r2SCAN meta-GGA gives Sr3CoN3 [P63/m] a largest sphere-integrated spin magnetisation of 2.19 Bohr magnetons.
r2SCAN meta-GGA gives O 1s in alpha-Zn3V2O8 (reference: IrO2, in space group 136) a binding energy below the valence band edge of 528.33 eV, a core-level shift (CLS) of -1.67 eV, an initial-state component of the XPS chemical shift of -2.84 eV and a core-level shift due to final-state effects of 1.16 eV.
r²SCAN with HSE06 band edges predicts that interstitial hydrogen in Bi2TeO6 [P21/c] (in equilibrium with the competing phases the host would decompose into) (remark: further charges may be stable) has a defect formation energy of the +1 charge state for EF at the valence band edge of -1.38 eV, a defect formation energy of the 0 charge state for EF at the valence band edge of 2.27 eV and a defect formation energy of the -1 charge state for EF at the valence band edge of 4.94 eV.
HSE06 hybrid DFT gives the SrMo3O6(PO4)2(10-1) surface [P21/m] (terminated by O over MoO3, from the bulk band edges) a conduction band minimum below the vacuum level of 3.77 eV.
r²SCAN+U predicts that Sr4LaFe4CrO15 [Cm] has an energy above the hull (EAH) of 44 meV/atom and a crystallographic density Dx of 5.72 g/cm3.
r²SCAN+rVV10 predicts that SrCuSb [P63/mmc] (remark: without LO-TO splitting) has a highest Γ-point phonon frequency of 188 cm^-1.
r2SCAN meta-GGA gives ScInIrO6 [P-31c] an upper limit of the phonon spectrum of 724 cm^-1, a ⟨ωph⟩ of 369 cm^-1, an equivalent Debye temperature for the first phonon frequency moment of 707 K, a largest phonon band gap of 37 cm^-1, a zero-point energy of 68.6 meV/atom and an isochoric specific heat capacity (298 K) of 0.377 J/g·K.
r2SCAN meta-GGA predicts that Li3Rh [P63/mmc] has a crystallographic density Dx of 3.41 g/cm3, an energy relative to competing phases of 200 meV/atom, a cohesive energy of the solid of 2.46 eV per atom and a total DOS at the Fermi energy of 0.147 per eV per atom.
r2SCAN meta-GGA gives AuSb3O6 [P2/m] (with the lattice vectors of AuBi3O6) a bulk modulus K of 72 GPa.
AMSET without the carriers' screening of phonons (r²SCAN's bands fitted to HSE06's, with spin-orbit coupling) predicts that Y2TeSe2 [Immm] has an AMSET-calculated hole mobility μh at 600 K of 12 cm2/V·s, a (S²σ)_max for hole doping (AMSET, T = 600 K) of 6.9 μW/(cm K²), an AMSET thermopower at 600 K for 10¹⁹ cm⁻³ hole doping of 360 μV K⁻¹, a figure of merit zT at 600 K and optimal hole doping, using an assumed value of κl of 0.31, an AMSET hole mobility along the second-best axis at 600 K of 13 cm2/V·s and a polar optical phonon scattering rate of holes in the pure crystal at 600 K of 246.4 per ps.
HSE12s predicts that PdGe [P213] (pressure: 10 GPa) has a computed energy band gap of 0.00 eV.
r²SCAN + SOC gives CsCl-type TlBr [Pm-3m] a spin-splitting energy ΔE (VB) of 0.00 meV, a valence-band linear Rashba/Dresselhaus spin-splitting coefficient of 0.00 eV Å, a conduction-band spin splitting of 0.00 meV and a spin-splitting parameter α of the conduction band of 0.00 eV Å.
r²SCAN+DMFT at 600 K with no U on the anions and a fixed double counting predicts that Fe7AlN2 [Fm-3m] (double counting: fixed, bands: r2scan, kelvin: 600) has a DMFT magnetic-ion character of the band-edge states (lesser of the two edge values, 0 if there is no gap or a broad band defines it) of 0.00 %.
a learned potential, on a structure that the potential relaxed and DFT didn't gives VB2 [I41/amd] a MLIP-relaxed volume (no DFT relaxation) of 7.75 Å3/atom, an energy of formation ΔEf from a machine-learned interatomic potential at the geometry optimized with that potential rather than DFT of -0.710 eV per atom and a MLIP energy above competing phases (MLIP-relaxed structure, no DFT relaxation) of 12 meV/atom. In the lab, VB2 (P6/mmm) shows a volume of 7.93 Å³/atom (295 K, diffraction) and a formation enthalpy of -48.7 kcal/mol (298 K).
an estimate of Ce³⁺'s light (PBEsol ΔSCF and a learned potential's force constants, scaled to measurement) gives BaSiN2 [Cmce] an estimated Ce³⁺ 5d→4f emission energy of 2.98 eV.
r2SCAN meta-GGA gives the 189Os Mössbauer spectrum of Tb12Os5C15 [P-62m] an average Mössbauer isomer shift with respect to the iridium-189 source of -1.33 mm/s.
r²SCAN + SOC predicts that electrons as charge carriers in Tl3TaS4 [I-43m] has a (PF/τ)_max (300 K) of 5.0 ×10¹⁰ W/(m K² s), a (PF/τ)_max (600 K) of 19 ×10¹⁰ W/(m K² s) and a (PF/τ)_max (900 K) of 33 ×10¹⁰ W/(m K² s).
r2SCAN meta-GGA predicts that BaRh12B6 [R-3m] (remark: metallic, and in good metals electrons carry most of the heat) has a Pugh's ratio B/G of 2.46, a vl of 5.82 km/s, a transverse acoustic velocity of 2.99 km/s, a mean acoustic wave velocity of 3.34 km/s, a Debye temperature (ΘD) of 425 K and a lower limit of lattice thermal conductivity of 1.2 W m-1 K-1.
r²SCAN + SOC gives electrons in BaNi2P4 [Immm] (remark: The undoped crystal's own electrons and holes change the coefficient by 10 μV/K or more up to 10²¹ per cm³ at 300 K, up to 10²¹ at 600 K and up to 10²¹ at 900 K, and the second set's often at heavier doping and lower temperature too. Those values, of which some even have their sign reversed, hang on the overlap, and on giving electrons and holes the same relaxation time. r2SCAN can close a real gap. HSE06 gives these bands no gap) a thermopower S with 1e+18 carriers/cm³ at 900 K of 16 μV K⁻¹, a thermopower S with 1e+19 carriers/cm³ at 900 K of 16 μV K⁻¹, a thermopower S with 1e+20 carriers/cm³ at 900 K of 16 μV K⁻¹ and a thermopower S with 1e+21 carriers/cm³ at 900 K of 15 μV K⁻¹.
SevenNet-l3i5 (machine-learned potential) predicts that BaCaHgF6 [Imm2] (remark: without LO-TO splitting) has a highest Γ-point phonon frequency of 354 cm^-1.
WC gives B4N2PAs [Cm] a computed min. direct gap of 0.322 eV.
r2SCAN meta-GGA predicts that BP [R-3m] has an in-plane (ab) electron effective mass of 0.42 m₀ and an electron m* (∥ c) of 0.25 m₀. When BP (zincblende, F-43m) is measured, the electron mass is 0.67 m_e (300 K).
r²SCAN+U gives HoMnO3 [Pnma] (at 300 K) a lattice component of thermal conductivity (κl) of 5.3 W m-1 K-1, a κ_lat without phonon-isotope scattering of 5.3 W m-1 K-1, a phonon thermal conductivity for a grain size of 100 nm of 3.8 W m-1 K-1, a lattice thermal diffusivity of 1.8 mm²/s, a volumetric heat capacity at constant volume of 2.91 MJ/(m³ K) and a heat-capacity-weighted anharmonic linewidth-to-frequency ratio in percent of 2.0.
DFT (PBEsol) predicts that ruthenium replacing iron (next to 6 Fe and 2 Mn) in MnFe4Co2 [Fmm2] (doped with 12.5% ruthenium) has a density of states N(E) averaged over approximately EF ± 0.4 eV of 1.111 states/eV per atom, a spin polarisation of the electronic states near the Fermi level of -18.38 %, a total spin moment per cell of 25.88 Bohr magnetons and a largest atomic spin magnetic moment of 2.589 Bohr magnetons.